The ionization potential of hydrogen is 1312 kJ/mol. The measured ionization potential of helium is 2372 kJ/mol. The measured ionization potential of lithium is 520 kJ/mol. The element beryllium has an ionization potential of 900 kJ/mol. The ionization potential of the boron atom is 801 kJ/mol. Carbon has an ionization potential of 1086 kJ/mol.